Computed values

Within PET-OMAD-S (machine-learned potential), fluorite-type scandium(II) hydride (ScH2) (space group Fm-3m, No. 225) is found to have a lowest zone-center optical phonon frequency (negative if imaginary) of 1045 cm⁻¹, an average linear thermal expansion coefficient at 300 K of 7.251 ppm/°C, an average Grüneisen parameter at 300 K of 1.097, a Cp at 300 K of 30.30 J/(mol K) and a standard entropy at 298.15 K of 28.017 J/(mol K).

Within PET-OMAD-S (machine-learned potential), sinoite (disilicon dinitride oxide) (Si2N2O) is found to have a lowest zone-center optical phonon frequency (negative if imaginary) of 179.8 cm⁻¹, an average linear thermal expansion coefficient at 300 K of 1.471 ppm/°C, an average Grüneisen parameter at 300 K of 0.280, a Cp at 300 K of 70.25 J/(mol K) and a standard entropy at 298.15 K of 54.80 J/(mol K). Experimentally, it has a linear thermal expansion coefficient of 4.3 10⁻⁶/K (ceramic, 298 to 1273 K) and a standard entropy of 44.26 J/(mol K) (sinoite, 298.15 K).

Within PET-OMAD-S (machine-learned potential), hexagonal NbC (columbium carbide) (space group P63/mmc, No. 194) is found to have a lowest zone-center optical phonon frequency (negative if imaginary) of 166.3 cm⁻¹, an average linear thermal expansion coefficient at 300 K of 5.404 ppm/°C, a linear thermal expansion coefficient perpendicular to the c axis at 300 K of 6.584 ppm/°C, a CTE ∥ c at 300 K of 3.045 ppm/°C, an average Grüneisen parameter at 300 K of 1.662 and a Cp at 300 K of 36.90 J/(mol K). Experiment gives NbC (Fm-3m) a linear thermal expansion coefficient of 6.65 10⁻⁶/K (293 to 1373 K) and a heat capacity of 36.8 J/(mol K) (298 K). Experiment gives NbC (NaCl type, Fm-3m) a linear thermal expansion coefficient of 7 10⁻⁶/K (293 to 1273 K, nominal 20-1000 C mean, from bond distances). Experiment gives NbC (face-centred cubic, Fm-3m) a linear thermal expansion coefficient of 6.65 10⁻⁶/K.

Within DFT-PBEsol, Li2AgGe (space group F-43m) is found to have a lowest zone-center optical phonon frequency (negative if imaginary) of 142.6 cm⁻¹, an average linear thermal expansion coefficient at 300 K of 22.73 ppm/°C, an average Grüneisen parameter at 300 K of 1.626, a Cp at 300 K of 93.16 J/(mol K) and a standard entropy at 298.15 K of 120.40 J/(mol K).

BAlSb2 (space group R3m) was studied in PET-OMAD-S (machine-learned potential), where its lowest zone-center optical phonon frequency (negative if imaginary) equals 68.67 cm⁻¹, its average linear thermal expansion coefficient at 300 K equals 3.682 ppm/°C, its linear thermal expansion coefficient perpendicular to the c axis at 300 K equals -4.320 ppm/°C, its CTE ∥ c at 300 K equals 19.69 ppm/°C, its average Grüneisen parameter at 300 K equals 0.462 and its Cp at 300 K equals 85.72 J/(mol K).

Within PET-OMAD-S (machine-learned potential), PbF2 (space group Fm-3m) (at 5 GPa) is found to have a lowest zone-center optical phonon frequency (negative if imaginary) of 142.2 cm⁻¹, an average linear thermal expansion coefficient at 300 K of 18.05 ppm/°C, an average Grüneisen parameter at 300 K of 2.148, a Cp at 300 K of 72.54 J/(mol K) and a standard entropy at 298.15 K of 103.98 J/(mol K). Measurements on PbF2 (beta, Fm-3m) at ambient pressure find a heat capacity of 74.27 J/(mol K) (298.15 K) and a standard entropy of 114.4 J/(mol K) (298.15 K). Measurements on PbF2 (fluorite, Fm-3m) at ambient pressure find a Grüneisen parameter of 2.08 (thermal expansion data). Measurements on PbF2 (β, Fm-3m) at ambient pressure find a linear thermal expansion coefficient of 29 10⁻⁶/K (300 K).

tetragonal InAl2P2As (space group I-4m2, No. 119) was studied in PET-OMAD-S (machine-learned potential), where its lowest zone-center optical phonon frequency (negative if imaginary) equals 73.70 cm⁻¹, its average linear thermal expansion coefficient at 300 K equals 3.579 ppm/°C, its average Grüneisen parameter at 300 K equals 0.481, its Cp at 300 K equals 131.58 J/(mol K) and its standard entropy at 298.15 K equals 165.66 J/(mol K).

Within PET-OMAD-S (machine-learned potential), PbSb2O6-type strontium metaantimonate (SrSb2O6) is found to have a lowest zone-center optical phonon frequency (negative if imaginary) of 119.2 cm⁻¹, an average linear thermal expansion coefficient at 300 K of 5.526 ppm/°C, an average Grüneisen parameter at 300 K of 0.622, a Cp at 300 K of 171.63 J/(mol K) and a standard entropy at 298.15 K of 183.87 J/(mol K).

InN (indium mononitride) (at 1.5 GPa) was studied in PET-OMAD-S (machine-learned potential), where its lowest zone-center optical phonon frequency (negative if imaginary) equals 77.87 cm⁻¹, its average linear thermal expansion coefficient at 300 K equals 4.960 ppm/°C, its linear thermal expansion coefficient perpendicular to the c axis at 300 K equals 4.315 ppm/°C, its CTE ∥ c at 300 K equals 6.251 ppm/°C, its average Grüneisen parameter at 300 K equals 0.970 and its Cp at 300 K equals 39.30 J/(mol K). In experiments on InN (P63mc) at ambient pressure, the linear thermal expansion coefficient is 3.8 10⁻⁶/K (in the basal plane, 295 K) and the linear thermal expansion coefficient is 2.9 10⁻⁶/K (along c, 295 K). In experiments on InN (wurtzite, P63mc) at ambient pressure, the linear thermal expansion coefficient is 3.8 10⁻⁶/K (298 K) and the heat capacity is 41.8 J/(mol K) (300 K).

Within PET-OMAD-S (machine-learned potential), KZnAs (space group P63/mmc) is found to have a lowest zone-center optical phonon frequency (negative if imaginary) of 45.86 cm⁻¹, an average linear thermal expansion coefficient at 300 K of 28.51 ppm/°C, a linear thermal expansion coefficient perpendicular to the c axis at 300 K of 13.55 ppm/°C, a CTE ∥ c at 300 K of 58.44 ppm/°C, an average Grüneisen parameter at 300 K of 1.787 and a Cp at 300 K of 75.36 J/(mol K).

Within PET-OMAD-S (machine-learned potential), aurostibite (gold diantimonide) (AuSb2) (at 2 GPa) is found to have a lowest zone-center optical phonon frequency (negative if imaginary) of 44.73 cm⁻¹, an average linear thermal expansion coefficient at 300 K of 8.213 ppm/°C, an average Grüneisen parameter at 300 K of 1.370, a Cp at 300 K of 73.53 J/(mol K) and a standard entropy at 298.15 K of 131.73 J/(mol K). Experiment gives AuSb2 (Pa-3) at ambient pressure a heat capacity of 18.5 cal/(mol K) (298 K) and a standard entropy of 119.2 J/(mol K) (298 K).

Within DFT-PBEsol, antifluorite dipotassium selenide (K2Se) (space group Fm-3m, No. 225) is found to have a lowest zone-center optical phonon frequency (negative if imaginary) of 120.6 cm⁻¹, an average linear thermal expansion coefficient at 300 K of 27.74 ppm/°C, an average Grüneisen parameter at 300 K of 1.324, a Cp at 300 K of 75.63 J/(mol K) and a standard entropy at 298.15 K of 133.17 J/(mol K).

Within PET-OMAD-S (machine-learned potential), Cu2TlS2 (space group I4/mmm) is found to have a lowest zone-center optical phonon frequency (negative if imaginary) of 34.41 cm⁻¹, an average linear thermal expansion coefficient at 300 K of 25.11 ppm/°C, an average Grüneisen parameter at 300 K of 1.659, a Cp at 300 K of 122.80 J/(mol K) and a standard entropy at 298.15 K of 202.60 J/(mol K).

Within DFT-PBEsol, YScAlN3 (space group P3m1) is found to have a lowest zone-center optical phonon frequency (negative if imaginary) of 146.5 cm⁻¹, an average linear thermal expansion coefficient at 300 K of 8.984 ppm/°C, a linear thermal expansion coefficient perpendicular to the c axis at 300 K of 8.976 ppm/°C, a CTE ∥ c at 300 K of 8.999 ppm/°C, an average Grüneisen parameter at 300 K of 1.925 and a Cp at 300 K of 117.00 J/(mol K).

Within DFT-PBEsol, ZnAl2Se4 (space group I-4) is found to have a lowest zone-center optical phonon frequency (negative if imaginary) of 79.68 cm⁻¹, an average linear thermal expansion coefficient at 300 K of 7.646 ppm/°C, an average Grüneisen parameter at 300 K of 0.610, a Cp at 300 K of 160.37 J/(mol K) and a standard entropy at 298.15 K of 231.21 J/(mol K).

Within PET-OMAD-S (machine-learned potential), rhombohedral Al4C3 (space group R-3m) (at 5 GPa) is found to have a lowest zone-center optical phonon frequency (negative if imaginary) of 155.5 cm⁻¹, an average linear thermal expansion coefficient at 300 K of 4.806 ppm/°C, a linear thermal expansion coefficient perpendicular to the c axis at 300 K of 4.582 ppm/°C, a CTE ∥ c at 300 K of 5.255 ppm/°C, an average Grüneisen parameter at 300 K of 1.056 and a Cp at 300 K of 115.36 J/(mol K). In the lab, Al4C3 (R-3m) at ambient pressure shows a heat capacity of 27.91 cal/(mol K) (298 K).

antifluorite dilithium sulfide (Li2S) (space group Fm-3m, No. 225) (at 20 GPa) was studied in PET-OMAD-S (machine-learned potential), where its lowest zone-center optical phonon frequency (negative if imaginary) equals 531.8 cm⁻¹, its average linear thermal expansion coefficient at 300 K equals 4.056 ppm/°C, its average Grüneisen parameter at 300 K equals 0.578, its Cp at 300 K equals 52.44 J/(mol K) and its standard entropy at 298.15 K equals 40.68 J/(mol K). When Li2S (C1, Fm-3m) at ambient pressure is measured, the standard entropy is 62.76 J/(mol K) (298.15 K).

Within DFT-PBEsol, tetragonal Ge3Sn (space group P-4m2, No. 115) is found to have a lowest zone-center optical phonon frequency (negative if imaginary) of 61.65 cm⁻¹, an average linear thermal expansion coefficient at 300 K of 6.312 ppm/°C, an average Grüneisen parameter at 300 K of 0.731, a Cp at 300 K of 94.48 J/(mol K) and a standard entropy at 298.15 K of 143.60 J/(mol K).

cubic Li2MgIn (space group Fm-3m, No. 225) was studied in DFT (LDA), where its lowest zone-center optical phonon frequency (negative if imaginary) equals 150.5 cm⁻¹, its average linear thermal expansion coefficient at 300 K equals 30.04 ppm/°C, its average Grüneisen parameter at 300 K equals 1.556, its Cp at 300 K equals 92.96 J/(mol K) and its standard entropy at 298.15 K equals 116.36 J/(mol K).

Within PET-OMAD-S (machine-learned potential), FeSi-type PtAl (at 7.5 GPa) is found to have a lowest zone-center optical phonon frequency (negative if imaginary) of 101.0 cm⁻¹, an average linear thermal expansion coefficient at 300 K of 8.798 ppm/°C, an average Grüneisen parameter at 300 K of 2.169, a Cp at 300 K of 45.72 J/(mol K) and a standard entropy at 298.15 K of 59.24 J/(mol K).

Within PET-OMAD-S (machine-learned potential), BaAgBi (space group P63/mmc) is found to have a lowest zone-center optical phonon frequency (negative if imaginary) of 28.27 cm⁻¹, an average linear thermal expansion coefficient at 300 K of 23.50 ppm/°C, a linear thermal expansion coefficient perpendicular to the c axis at 300 K of 12.22 ppm/°C, a CTE ∥ c at 300 K of 46.05 ppm/°C, an average Grüneisen parameter at 300 K of 1.815 and a Cp at 300 K of 76.71 J/(mol K).

Within PET-OMAD-S (machine-learned potential), tetragonal NbMo2 (space group I4/mmm, No. 139) is found to have a lowest zone-center optical phonon frequency (negative if imaginary) of 185.5 cm⁻¹, an average linear thermal expansion coefficient at 300 K of 5.351 ppm/°C, a linear thermal expansion coefficient perpendicular to the c axis at 300 K of 5.269 ppm/°C, a CTE ∥ c at 300 K of 5.516 ppm/°C, an average Grüneisen parameter at 300 K of 1.489 and a Cp at 300 K of 70.14 J/(mol K).

tetragonal Rb2HgO2 (space group I4/mmm, No. 139) was studied in DFT-PBEsol, where its lowest zone-center optical phonon frequency (negative if imaginary) equals 60.74 cm⁻¹, its average linear thermal expansion coefficient at 300 K equals 28.79 ppm/°C, its linear thermal expansion coefficient perpendicular to the c axis at 300 K equals 39.47 ppm/°C, its average Grüneisen parameter at 300 K equals 1.454, its Cp at 300 K equals 117.50 J/(mol K) and its standard entropy at 298.15 K equals 199.00 J/(mol K).

Within PET-OMAD-S (machine-learned potential), full-Heusler ScAu2Al is found to have a lowest zone-center optical phonon frequency (negative if imaginary) of 67.68 cm⁻¹, an average linear thermal expansion coefficient at 300 K of 17.22 ppm/°C, an average Grüneisen parameter at 300 K of 2.661, a Cp at 300 K of 99.16 J/(mol K) and a standard entropy at 298.15 K of 174.48 J/(mol K).